crystal, symmetry, system, functional, calculated minimum direct band gap [eV], expt.
AlN3ScY, P3m1, (0001)-plane biaxial strain: -3%, GW (G₀W₀@PBE), 2.104, -
delafossite AlCuO2, R-3m, -, GLLB-SC, 4.507, -
AlInP2, P3m1, (0001)-plane biaxial strain: -1.5%, B3LYP, 2.856, "Al0.5In0.5P (alloy, F-43m): smallest direct gap 2.61 eV (film, 6e+17 carriers per cm³, p-type cladding layer in laser structure, photoreflectance)"
InGaTe2, -, "sheet, two layers, turned 180°, Te over Ga", HSE06@PBE, 1.511, -
MgZnO2, P-6m2, -, GW (G₀W₀@PBEsol), 3.815, "MgZnO2 (alloy, P63mc): band gap 4.5 eV (film)"
InAlN2, R-3m, +3.38% shear strain between [1-100] and [0001], HSE06@PBE, 3.267, "Al0.5In0.5N (alloy, wurtzite, P63mc): optical gap 2.56 eV (film, sputtered on sapphire, degenerate n-type 10^20-10^21 cm-3, Burstein-Moss shifted)"
tetragonal SiS2, I-42d, -3% biaxial strain in the (001) plane, HSE06@PBE, 3.918, -
ClK, -, at 8 gigapascals, GW (G₀W₀@PBE), 8.874, "ClK (rock-salt, Fm-3m) at ambient pressure: band gap 8.5 eV (approximate)"